Computed values

| compound | symmetry | case | theory | remark | result | measured |
|---|---|---|---|---|---|---|
| PtHfGe | Pnma | - | r2SCAN+rVV10 | - | theoretical density 14.86 g cm⁻³; energy above the lowest-energy combination of other phases 77 meV/atom; cohesive energy (E_coh) 6.60 eV atom⁻¹; N(EF) 0.051 per eV per atom | - |
| MgSiO3 | Pnma | - | GGA-PBE | - | theoretical density 3.97 g cm⁻³; energy above the lowest-energy combination of other phases 218 meV/atom; cohesive energy (E_coh) 5.67 eV atom⁻¹ | density 4107 kg/m³ (perovskite, 290 K, high-pressure phase, value at zero pressure) |
| Mo2FeTlO8 | P-3m1 | - | r2SCAN+U | - | theoretical density 4.65 g cm⁻³; energy above the lowest-energy combination of other phases 8 meV/atom | - |
| Ge5Si | I-4m2 | - | PET-OMAD-S (machine-learned potential) | without LO-TO splitting | highest phonon wavenumber at q = 0 (without LO–TO splitting) 382 cm-1 | - |
| InCuAu2 | P3m1 | - | GGA-PBEsol | - | cell volume per atom 17.0 Å³/atom | - |
| NbP | P-6m2 | - | optB88-vdW | - | lowest q = 0 optical phonon frequency ν_opt (minus sign if imaginary) 310.5 cm-1 | - |
| LiKTe | P4/nmm | - | r²SCAN | - | cell volume per atom 30.0 Å³/atom | volume 30.12 Å³/atom (diffraction) |
| NaNCO | R3m | +0.75% biaxial strain in the (0001) plane | mBJ | - | hole conductivity effective mass (directional harmonic mean) 3.140 m_0 | - |